DFT results

Mn3Fe5 (space group Cmmm); r2SCAN (remark: metallic, and in good metals electrons carry most of the heat); ratio of bulk to shear moduli (K/G) 2.08; speed of longitudinal sound waves 5.17 km s⁻¹; vt 2.80 km s⁻¹; Debye velocity 3.12 km s⁻¹; Debye temperature (ΘD) 402 K; minimum lattice thermal conductivity 1.1 W/m·K
Co3Ni4Pd (space group C2/m); r2SCAN (remark: metallic, and in good metals electrons carry most of the heat); ratio of bulk to shear moduli (K/G) 2.46; speed of longitudinal sound waves 5.76 km s⁻¹; vt 2.96 km s⁻¹; Debye velocity 3.31 km s⁻¹; Debye temperature (ΘD) 440 K; minimum lattice thermal conductivity 1.3 W/m·K
AgMg(SO4)2 (space group P-1); r2SCAN; ratio of bulk to shear moduli (K/G) 1.57; speed of longitudinal sound waves 4.18 km s⁻¹; vt 2.45 km s⁻¹; Debye velocity 2.72 km s⁻¹; Debye temperature (ΘD) 352 K; minimum lattice thermal conductivity 0.95 W/m·K
Zr12CuIn3 (space group P4/mmm); r2SCAN (remark: metallic, and in good metals electrons carry most of the heat); ratio of bulk to shear moduli (K/G) 2.19; speed of longitudinal sound waves 4.72 km s⁻¹; vt 2.51 km s⁻¹; Debye velocity 2.81 km s⁻¹; Debye temperature (ΘD) 300 K; minimum lattice thermal conductivity 0.70 W/m·K
Al2Si2O7 (space group C2/c); r2SCAN; ratio of bulk to shear moduli (K/G) 1.66; speed of longitudinal sound waves 9.09 km s⁻¹; vt 5.26 km s⁻¹; Debye velocity 5.83 km s⁻¹; Debye temperature (ΘD) 793 K; minimum lattice thermal conductivity 2.3 W/m·K
HfAuIn2 (space group P4/mmm); r2SCAN (remark: metallic, and in good metals electrons carry most of the heat); ratio of bulk to shear moduli (K/G) 2.55; speed of longitudinal sound waves 3.71 km s⁻¹; vt 1.88 km s⁻¹; Debye velocity 2.11 km s⁻¹; Debye temperature (ΘD) 231 K; minimum lattice thermal conductivity 0.56 W/m·K
WFePt4 (space group P4/mmm); r2SCAN (remark: metallic, and in good metals electrons carry most of the heat); ratio of bulk to shear moduli (K/G) 2.58; speed of longitudinal sound waves 4.51 km s⁻¹; vt 2.28 km s⁻¹; Debye velocity 2.55 km s⁻¹; Debye temperature (ΘD) 309 K; minimum lattice thermal conductivity 0.83 W/m·K
Sr4Ti3TaO12 (space group Im-3m); r²SCAN+U (remark: metallic, and in good metals electrons carry most of the heat); ratio of bulk to shear moduli (K/G) 1.62; speed of longitudinal sound waves 7.59 km s⁻¹; vt 4.42 km s⁻¹; Debye velocity 4.90 km s⁻¹; Debye temperature (ΘD) 633 K; minimum lattice thermal conductivity 1.7 W/m·K
TbScGe (space group I4/mmm); r2SCAN (remark: metallic, and in good metals electrons carry most of the heat); ratio of bulk to shear moduli (K/G) 1.44; speed of longitudinal sound waves 4.73 km s⁻¹; vt 2.84 km s⁻¹; Debye velocity 3.14 km s⁻¹; Debye temperature (ΘD) 327 K; minimum lattice thermal conductivity 0.71 W/m·K
Y2RhPd3Ge4 (space group P-4m2); r2SCAN (remark: metallic, and in good metals electrons carry most of the heat); ratio of bulk to shear moduli (K/G) 3.88; speed of longitudinal sound waves 4.65 km s⁻¹; vt 2.04 km s⁻¹; Debye velocity 2.30 km s⁻¹; Debye temperature (ΘD) 261 K; minimum lattice thermal conductivity 0.71 W/m·K
Ba8Rh2O (space group C2/m); r²SCAN+rVV10; ratio of bulk to shear moduli (K/G) 2.66; speed of longitudinal sound waves 2.20 km s⁻¹; vt 1.10 km s⁻¹; Debye velocity 1.24 km s⁻¹; Debye temperature (ΘD) 105 K; minimum lattice thermal conductivity 0.20 W/m·K
Nb4GeC3 (space group P63/mmc); r2SCAN (remark: metallic, and in good metals electrons carry most of the heat); ratio of bulk to shear moduli (K/G) 1.80; speed of longitudinal sound waves 7.30 km s⁻¹; vt 4.12 km s⁻¹; Debye velocity 4.58 km s⁻¹; Debye temperature (ΘD) 583 K; minimum lattice thermal conductivity 1.6 W/m·K
SrRuO3 (space group P63/mmc); r2SCAN; ratio of bulk to shear moduli (K/G) 2.57; speed of longitudinal sound waves 5.70 km s⁻¹; vt 2.88 km s⁻¹; Debye velocity 3.23 km s⁻¹; Debye temperature (ΘD) 413 K; minimum lattice thermal conductivity 1.2 W/m·K; vs measured: SrRuO3 (Pnma): longitudinal speed of sound 6.312 km/s (polycrystal, 295 K, experimental column of Table IV), transverse speed of sound 3.083 km/s (polycrystal, 295 K, experimental column of Table IV), Debye temperature 448 K (polycrystal, from elastic constants, speeds of sound)
Mg3Cu2Zn7 (space group R-3m); r2SCAN (remark: metallic, and in good metals electrons carry most of the heat); ratio of bulk to shear moduli (K/G) 1.59; speed of longitudinal sound waves 5.15 km s⁻¹; vt 3.01 km s⁻¹; Debye velocity 3.34 km s⁻¹; Debye temperature (ΘD) 400 K; minimum lattice thermal conductivity 1.0 W/m·K
Zr2Cu2Au (space group P4/mbm); r2SCAN (remark: metallic, and in good metals electrons carry most of the heat); ratio of bulk to shear moduli (K/G) 2.40; speed of longitudinal sound waves 4.79 km s⁻¹; vt 2.48 km s⁻¹; Debye velocity 2.78 km s⁻¹; Debye temperature (ΘD) 321 K; minimum lattice thermal conductivity 0.82 W/m·K
Sr2IrSn8 (space group P4/mmm); r2SCAN (remark: metallic, and in good metals electrons carry most of the heat); ratio of bulk to shear moduli (K/G) 1.85; speed of longitudinal sound waves 3.63 km s⁻¹; vt 2.03 km s⁻¹; Debye velocity 2.26 km s⁻¹; Debye temperature (ΘD) 227 K; minimum lattice thermal conductivity 0.48 W/m·K
CsV3O6(SeO3)2 (space group P63); r2SCAN; ratio of bulk to shear moduli (K/G) 1.71; speed of longitudinal sound waves 4.17 km s⁻¹; vt 2.39 km s⁻¹; Debye velocity 2.65 km s⁻¹; Debye temperature (ΘD) 325 K; minimum lattice thermal conductivity 0.84 W/m·K
Y3Cu8Zn (space group R3m); r2SCAN (remark: metallic, and in good metals electrons carry most of the heat); ratio of bulk to shear moduli (K/G) 2.99; speed of longitudinal sound waves 4.41 km s⁻¹; vt 2.12 km s⁻¹; Debye velocity 2.39 km s⁻¹; Debye temperature (ΘD) 283 K; minimum lattice thermal conductivity 0.77 W/m·K
NiIrIn2 (space group P4/mmm); r2SCAN (remark: metallic, and in good metals electrons carry most of the heat); ratio of bulk to shear moduli (K/G) 2.87; speed of longitudinal sound waves 4.37 km s⁻¹; vt 2.13 km s⁻¹; Debye velocity 2.40 km s⁻¹; Debye temperature (ΘD) 283 K; minimum lattice thermal conductivity 0.76 W/m·K
La5AuGa4 (space group P4/mmm); r2SCAN (remark: metallic, and in good metals electrons carry most of the heat); ratio of bulk to shear moduli (K/G) 2.31; speed of longitudinal sound waves 3.56 km s⁻¹; vt 1.87 km s⁻¹; Debye velocity 2.09 km s⁻¹; Debye temperature (ΘD) 208 K; minimum lattice thermal conductivity 0.45 W/m·K
Hf4IrGa3 (space group Pmm2); r2SCAN (remark: metallic, and in good metals electrons carry most of the heat); ratio of bulk to shear moduli (K/G) 2.15; speed of longitudinal sound waves 4.35 km s⁻¹; vt 2.33 km s⁻¹; Debye velocity 2.60 km s⁻¹; Debye temperature (ΘD) 293 K; minimum lattice thermal conductivity 0.72 W/m·K
C6H21BN3P (space group Cc); r²SCAN+rVV10; ratio of bulk to shear moduli (K/G) 2.06; speed of longitudinal sound waves 3.84 km s⁻¹; vt 2.08 km s⁻¹; Debye velocity 2.32 km s⁻¹; Debye temperature (ΘD) 345 K; minimum lattice thermal conductivity 1.1 W/m·K
Ba2Pt6GeSi (space group C2/m); r2SCAN (remark: metallic, and in good metals electrons carry most of the heat); ratio of bulk to shear moduli (K/G) 3.13; speed of longitudinal sound waves 3.71 km s⁻¹; vt 1.76 km s⁻¹; Debye velocity 1.98 km s⁻¹; Debye temperature (ΘD) 212 K; minimum lattice thermal conductivity 0.52 W/m·K
CsCuUTe3 (space group Cmcm); r²SCAN+rVV10; ratio of bulk to shear moduli (K/G) 1.66; speed of longitudinal sound waves 2.66 km s⁻¹; vt 1.54 km s⁻¹; Debye velocity 1.71 km s⁻¹; Debye temperature (ΘD) 156 K; minimum lattice thermal conductivity 0.30 W/m·K